{"formula": "TlC4O2F2", "sg": "P-1", "case": "-0.75% uniaxial strain along [010]", "xc": "r2SCAN", "volume [Å³/atom]": 13.3, "experimental value": "unstrained TlC4O2F2 (P-1): volume = 13.59 Å³/atom (293 K, diffraction)"}
{"formula": "Al3GaO6", "sg": "Pc", "case": "-2% uniaxial strain along [010]", "xc": "r2SCAN", "calculated E_g [eV]": 5.37, "experimental value": "Al3GaO6 (alloy, R-3c): band gap = 7.88 eV (film, XPS energy-loss onset)"}
{"formula": "Ta3SBr7", "sg": "Cm", "xc": "r2SCAN and r2SCAN+rVV10", "remark": "signs depend on the cell's orientation", "ionic Pockels coefficient r33 [pm/V]": -0.12, "ionic Pockels coefficient r51 [pm/V]": 1.07, "ionic Pockels coefficient r13 [pm/V]": 0.84, "ionic Pockels coefficient r31 [pm/V]": 0.55, "ionic Pockels coefficient r11 [pm/V]": 0.43, "ionic Pockels coefficient r42 [pm/V]": 1.29}
{"formula": "ZrTiSe4", "sg": "P2/m", "xc": "r2SCAN+D4", "modulus of elasticity in shear [GPa]": 23, "elastic modulus (E) [GPa]": 55}
{"formula": "Ta2VS6", "sg": "Cm", "xc": "r2SCAN+rVV10", "modulus of elasticity in shear [GPa]": 31.2, "elastic modulus (E) [GPa]": 77.3, "lateral contraction ratio ν": 0.24, "mass density [g cm⁻³]": 5.82, "bulk modulus B [GPa]": 35.8, "A_U": 5.5}
{"formula": "CdZn2Te3 (010) surface", "sg": "Cc", "case": "terminated by CdZnTe over Te, from the bulk band edges", "xc": "r2SCAN+rVV10", "surface IP [eV]": 5.41}
{"formula": "NaMgAsO4", "sg": "I-4", "case": "at 20 GPa", "xc": "HSE06", "lowest zone-centre optic mode frequency (negative when imaginary) [cm-1]": 201.6}
{"formula": "gadolinium oxychloride (GdOCl)", "sg": "P4/nmm", "xc": "r2SCAN", "mean Bader charge on gadolinium atoms [e]": 2.14, "mean Bader charge on oxygen atoms [e]": -1.35, "mean Bader charge on chlorine atoms [e]": -0.79}
{"formula": "Zr6CoAu2", "sg": "P-62m", "xc": "r2SCAN", "K_0 [GPa]": 123}
{"formula": "BiScS3 (10-1) surface", "sg": "P21/m", "case": "terminated by S over ScS, from the bulk band edges", "xc": "r2SCAN+rVV10", "surface IP [eV]": 6.01}
{"formula": "Y3CuAl5", "sg": "P-62m", "xc": "PBEsol", "volume [Å³/atom]": 19.8}
{"formula": "C16H12ClNO2S", "sg": "Cc", "xc": "HSE06", "calculated E_g [eV]": 2.13}